{"formula": "ZnCs₂F₄", "sg": "I4/mmm, tetragonal", "xc": "r2SCAN+rVV10", "remark": "without LO-TO splitting", "highest Γ-point phonon frequency [cm⁻¹]": 388}
{"formula": "Na₂HfF₆ (sodium hexafluorohafnate)", "sg": "P3̄1m, trigonal", "xc": "r²SCAN", "remark": "without LO-TO splitting", "highest Γ-point phonon frequency [cm⁻¹]": 589}
{"formula": "Co₆WTi", "sg": "P6̄m2, hexagonal", "xc": "PBEsol", "remark": "without LO-TO splitting", "highest Γ-point phonon frequency [cm⁻¹]": 319}
{"formula": "hexagonal close-packed magnesium", "case": "(0001) biaxial strain, ε = +1%", "xc": "r²SCAN", "remark": "without LO-TO splitting", "highest Γ-point phonon frequency [cm⁻¹]": 263, "experiment": "unstrained Mg (hcp, P63/mmc): highest zone-centre phonon = 7.23 THz (290 K, Γ3+ mode, from force-constant fit to measured phonon data)"}
{"formula": "ZrS₂ (zirconium disulfide)", "case": "nanosheet, uniaxial Δa/a_0 = +0.75%, with a the shortest lattice vector", "xc": "LDA", "remark": "without LO-TO splitting", "highest Γ-point phonon frequency [cm⁻¹]": 348}
{"formula": "zincblende gallium arsenide", "sg": "F4̄3m, cubic", "case": "under 2 GPa pressure", "xc": "PBEsol", "remark": "without LO-TO splitting", "highest Γ-point phonon frequency [cm⁻¹]": 272, "experiment": "GaAs (F-43m) at ambient pressure: highest zone-centre phonon = 268.2 cm⁻¹ (far-infrared ellipsometry)"}
{"formula": "alpha-germanium telluride", "xc": "PET-OMat-S (machine-learned potential)", "remark": "without LO-TO splitting", "highest Γ-point phonon frequency [cm⁻¹]": 147, "experiment": "highest zone-centre phonon = 127 cm⁻¹ (rhombohedral ferroelectric, Raman scattering)"}
{"formula": "C54 titanium disilicide", "sg": "Fddd, orthorhombic", "xc": "PBEsol", "remark": "without LO-TO splitting", "highest Γ-point phonon frequency [cm⁻¹]": 440}
{"formula": "LiH₂SeI", "sg": "Pmma, orthorhombic", "xc": "r2SCAN+rVV10", "remark": "without LO-TO splitting", "highest Γ-point phonon frequency [cm⁻¹]": 2297}
{"formula": "ScGaAl2N4", "sg": "R3m", "xc": "PBEsol", "remark": "without LO-TO splitting", "highest Γ-point phonon frequency [cm⁻¹]": 746}
{"formula": "BiNaRb₂F₆", "sg": "Fm3̄m, cubic", "xc": "HSE06", "remark": "without LO-TO splitting", "highest Γ-point phonon frequency [cm⁻¹]": 473}
{"formula": "delafossite copper indium oxide", "xc": "PBEsol", "remark": "without LO-TO splitting", "highest Γ-point phonon frequency [cm⁻¹]": 655, "experiment": "highest zone-centre phonon = 678 cm⁻¹ (3-layer polytype, powder, Raman)"}
{"formula": "B2 ZnY", "case": "uniaxial strain ε = +1.5% along [001]", "xc": "PBEsol", "remark": "without LO-TO splitting", "highest Γ-point phonon frequency [cm⁻¹]": 147}
{"formula": "Hf2TaNbC4", "sg": "P4/mmm", "xc": "PBEsol", "remark": "without LO-TO splitting", "highest Γ-point phonon frequency [cm⁻¹]": 663}
{"formula": "spinel Al₂HgS₄", "xc": "PBEsol", "remark": "without LO-TO splitting", "highest Γ-point phonon frequency [cm⁻¹]": 435}
{"formula": "rock-salt HfC", "sg": "Fm-3m", "case": "+4.5% shear strain between [001] and [110]", "xc": "PET-MAD-S 1.6 (machine-learned potential)", "remark": "without LO-TO splitting", "highest Γ-point phonon frequency [cm⁻¹]": 422}
{"formula": "ZnBa₂N₂", "sg": "I4/mmm, tetragonal", "xc": "PBEsol", "remark": "without LO-TO splitting", "highest Γ-point phonon frequency [cm⁻¹]": 647}
{"formula": "BeSSe₄", "sg": "I4̄, tetragonal", "xc": "PBEsol", "remark": "without LO-TO splitting", "highest Γ-point phonon frequency [cm⁻¹]": 495}
{"formula": "hcp rhenium", "sg": "P6₃/mmc, hexagonal", "case": "(101̄0) biaxial strain, ε = +3%", "xc": "EAM (force field)", "remark": "without LO-TO splitting", "highest Γ-point phonon frequency [cm⁻¹]": 231}
{"formula": "LiTlSe2", "sg": "I-42d", "xc": "PET-OMAD-S (machine-learned potential)", "remark": "without LO-TO splitting", "highest Γ-point phonon frequency [cm⁻¹]": 358}
{"formula": "KAs₄O₆Br", "sg": "P6/mmm, hexagonal", "xc": "PBEsol", "remark": "without LO-TO splitting", "highest Γ-point phonon frequency [cm⁻¹]": 786}
{"formula": "galena (lead sulfide)", "xc": "PBEsol", "remark": "without LO-TO splitting", "highest Γ-point phonon frequency [cm⁻¹]": 69, "experiment": "highest zone-centre phonon = 65 cm⁻¹ (at 300 K)"}
{"formula": "MoO₃·H₂O", "sg": "Cc, monoclinic", "xc": "r2SCAN+rVV10", "remark": "without LO-TO splitting", "highest Γ-point phonon frequency [cm⁻¹]": 3419}
{"formula": "ZrPbS₃", "sg": "Pnma, orthorhombic", "xc": "PBEsol", "remark": "without LO-TO splitting", "highest Γ-point phonon frequency [cm⁻¹]": 397}